When monoclinic Sr2SnO8H8 (No. 14) is calculated with r²SCAN, the volume is 9.8 Å³/atom. Experiment gives it a volume of 9.86 Å³/atom (diffraction).
We ran r2SCAN+rVV10 on tetragonal GeBSe4 (No. 88) and found that its volume is 22.6 Å³/atom.
When tetragonal GaCo2Nb2 (No. 127) is calculated with r²SCAN, the volume is 14.4 Å³/atom.
We ran r2SCAN+rVV10 on monoclinic C8H4Cl2CuN2S4 (No. 12) and found that its volume is 13.9 Å³/atom. As measured, it has a volume of 14.65 Å³/atom (298 K, diffraction).
When rhombohedral Al3GaAsSb3 (No. 160) (+1.5% [1-100] uniaxial strain) is calculated with GGA-PBEsol, the volume is 27.6 Å³/atom.
When Fe3IrCd (Cmcm) is calculated with r²SCAN, the volume is 14.7 Å³/atom.
When cubic osmium(IV) oxide (No. 205) is calculated with vdW-DF3-opt2, the volume is 9.8 Å³/atom. In experiments on OsO2 (P42/mnm), the volume is 10.75 Å³/atom (diffraction).
When rhombohedral Ga5P4As (No. 160) is calculated with GGA-PBEsol, the volume is 20.6 Å³/atom.
We ran r2SCAN+rVV10 on tetragonal thorium nitride chloride (No. 129) and found that its volume is 19.2 Å³/atom.
When cubic magnesium telluride (No. 216) is calculated with r²SCAN, the volume is 33.7 Å³/atom. In the lab, MgTe (P63mc) shows a volume of 32.42 Å³/atom (diffraction).
We ran r²SCAN on tetragonal Mg2LaGe2 (No. 123) and found that its volume is 22.4 Å³/atom.
When rhombohedral AlV3Zr2 (No. 166) is calculated with SevenNet-0 (machine-learned potential), the volume is 17.1 Å³/atom.
When Li3AlBi2 (Ibam) is calculated with r²SCAN, the volume is 23.3 Å³/atom.
When anti-Ruddlesden-Popper Sr4Sb2O (I4/mmm) is calculated with GGA-PBEsol, the volume is 29.6 Å³/atom.
When monoclinic Zr9C (No. 7) is calculated with r²SCAN, the volume is 21.4 Å³/atom.
We ran r2SCAN+rVV10 on K2Na2ZnAs2 (R-3m) and found that its volume is 31.3 Å³/atom.
We ran MACE-MPA-0 (machine-learned potential) on Hf2V2N3 (I4/mmm) and found that its volume is 11.7 Å³/atom.
We ran LDA on Mg2CdZn2S5 (I-4m2) (+3% biaxial strain in the (001) plane) and found that its volume is 21.6 Å³/atom.
We ran GGA-PBEsol on SrYO2I (I4mm) and found that its volume is 21.9 Å³/atom.
When LaTlSeTe (R3m) is calculated with BLYP, the volume is 38.4 Å³/atom.
We ran PBEsol+D3(BJ) on B4P3Sb (P3m1) (+0.5% uniaxial strain along [1-100]) and found that its volume is 12.8 Å³/atom.
We ran r²SCAN on CuZnP (P3m1) and found that its volume is 15.5 Å³/atom.
When Cs24Cr7O24(AsO4) (P1) is calculated with r²SCAN, the volume is 23.6 Å³/atom.
When AuF3 (P6122) (no spin) is calculated with r2SCAN+rVV10, the volume is 14.8 Å³/atom.
We ran r2SCAN+U on monoclinic VCaSiO4F (No. 15) and found that its volume is 11.7 Å³/atom.
When monoclinic SrBaNa2B2O6 (No. 8) is calculated with GGA-PBEsol, the volume is 12.8 Å³/atom.
We ran GGA-PBE on Cs2CdGe3S8 (P212121) and found that its volume is 32.0 Å³/atom. When Cs2CdGe3S8 (P212121) is measured, the volume is 28.32 Å³/atom (293 K, diffraction).
We ran r²SCAN on Ti10BSb6 (P-31m) and found that its volume is 17.7 Å³/atom.
When SiC (Cmc21) is calculated with r²SCAN, the volume is 10.4 Å³/atom. Experiment gives SiC (51-layer polytype, R3m) a volume of 10.34 Å³/atom (diffraction).
When tetragonal BeMgSi2As4 (No. 82) ((001) in-plane biaxial strain of -2%) is calculated with HSE06, the volume is 20.6 Å³/atom.
When monoclinic In3Nb2Zr4C3 (No. 15) is calculated with r²SCAN, the volume is 17.4 Å³/atom.
When AuCu3 (I4/mmm) (+4.5% uniaxial strain along [001]) is calculated with r²SCAN, the volume is 13.2 Å³/atom. Experimentally, unstrained AuCu3 (Pm-3m) has a volume of 13.08 Å³/atom (diffraction).